La2Fe2O3S2 (I4/mmm) by r2SCAN -> La 5d electron count per atom (filled states) 1.2, occupied La 5d band center relative to the valence band maximum -3.85 eV, La 4f electron count per atom (filled states) 0.2, occupied La 4f band center relative to the valence band maximum -2.94 eV, Fe 3d electron count per atom (filled states) 6.3, occupied Fe 3d band center relative to the valence band maximum -3.08 eV
Mn2Pd5I (P-4m2), (001) surface by r2SCAN -> E_vac − E_F 4.62 eV
AgNCO (Cmcm) by HSE06 -> computed largest energy gap near the Fermi level 3.196 eV, computed energy separation between the highest filled and lowest empty states 3.196 eV; vs lab value: optical gap = 4.0 eV (optical)
CrRhPt (I4mm) by r2SCAN -> N(E_F) with SOC 0.62 per eV per atom, SOC-corrected cohesive energy 4.91 eV/atom
cristobalite-like GeSe2 (I-42d), 600 K by r2SCAN+rVV10 -> median mean free path of heat-carrying phonons 13 nm, median heat-carrier speed 1.6 km s⁻¹, median lifetime of heat-carrying phonons 7.6 ps
chalcopyrite-type BeSiP2 by r2SCAN -> formation enthalpy -0.45 eV/atom
TlW(PO4)2 (P-1) by r2SCAN+U -> density of states effective mass for electrons 1.8 mₑ, effective conduction band density of states (300 K) 6.3e+19 cm⁻³, energy offset of the next same-spin conduction band 0.39 eV, spin splitting between the conduction band edges 0.49 eV, effective hole mass 6.4 mₑ, hole DOS mass m_dh 5.7 mₑ
CaF2 (P-62m) by r2SCAN -> G-modulus 47.1 GPa, elastic modulus 122 GPa, Poisson's ratio 0.29, ρ_calc 3.57 g/cm3, bulk modulus (K) 97.9 GPa, universal anisotropy index A^U 0.13; vs lab value: CaF2 (Fm-3m): Young's modulus = 98.6 GPa (298 K, Irtran 3), density = 3.18 g/cm³ (natural), bulk modulus = 86 GPa (from single-crystal elastic constants); CaF2 (cubic, Fm-3m): Poisson's ratio = 0.29 (polycrystal, 293 K); CaF2 (fluorite, Fm-3m): shear modulus = 42.4 GPa (298 K, Voigt-Reuss-Hill average)
PdSnS4 (C2/m) by r2SCAN+rVV10 -> elastic tensor component C44 53.6 GPa, elastic tensor component C55 16.3 GPa, elastic tensor component C66 13.1 GPa, elastic tensor component C15 -1.7 GPa, elastic tensor component C25 -3.8 GPa, elastic tensor component C35 -19.1 GPa
ScTaS4 (C2/m) by r2SCAN+rVV10 shifted to the HSE06 gap -> computed onset–gap separation (E_onset − E_gap) 0.03 eV, E_onset (direct absorption, α = 10/μm) 2.05 eV, direct optical absorption coefficient α at λ = 589 nm 16 per μm, η_max of an ideal 0.5 μm thick solar cell (direct transitions only) 20.3 %
Cd2Si2P3As (C2) by r2SCAN -> ρ_calc 4.262 g/cm3, mean nearest-neighbour distance 2.343 angstrom, unit cell dimension a 12.00 angstrom, lattice parameter b 5.729 angstrom, c-axis lattice parameter 5.770 angstrom, conventional unit-cell parameter β 118.2 degrees
Fe2GaO2(BO3) (Pbam) by r2SCAN+U -> CBM effective mass 0.44 mₑ
CoRhP (P4/nmm) by r2SCAN -> ε_2 at 3 eV excluding the intraband (Drude) term 16, ε_2 at 5 eV excluding the intraband (Drude) term 9.2
KNa3Au2Sb2 (Pm) by r2SCAN+rVV10 -> volume 27.2 A^3/atom
SrBiBS4 (C2/m) by PBEsol -> average electronic part of the relative permittivity 7.853, isotropically averaged refractive index n(λ → ∞) 2.802
LaRhSi (P2_13) by r2SCAN -> ρ_calc 6.86 g/cm3, atomization energy per atom 5.73 eV/atom, Fermi-level density of states 0.305 per eV per atom